- hexagonal SnNiCe (space group P6_3/mmc): r²SCAN average volume per atom 22.5 Å^3/atom [experiment: SnNiCe (Pnma): volume 21.77 Å³/atom (diffraction)]
- Ta3Te (space group Cmcm): r²SCAN average volume per atom 24.5 Å^3/atom
- AgCo2Se4 (space group Fd-3m): r²SCAN average volume per atom 19.1 Å^3/atom
- rhombohedral GaYH6 (space group R-3m), (0001) in-plane biaxial strain of +2%: PET-OMAD-S (machine-learned potential) average volume per atom 8.2 Å^3/atom
- trigonal CoRu2 (space group P-3m1): LDA average volume per atom 12.2 Å^3/atom
- tetragonal WTi3CN3 (space group P4/mmm): mBEEF average volume per atom 9.6 Å^3/atom
- InGa2TeSe2 (space group P3m1), at 0.5 GPa: rev-vdW-DF2 average volume per atom 27.9 Å^3/atom
- Ba2BiInS5 (space group Cmc21): PET-OMat-S+D3(BJ) (machine-learned potential) average volume per atom 27.0 Å^3/atom [experiment: volume 27.36 Å³/atom (293 K, diffraction)]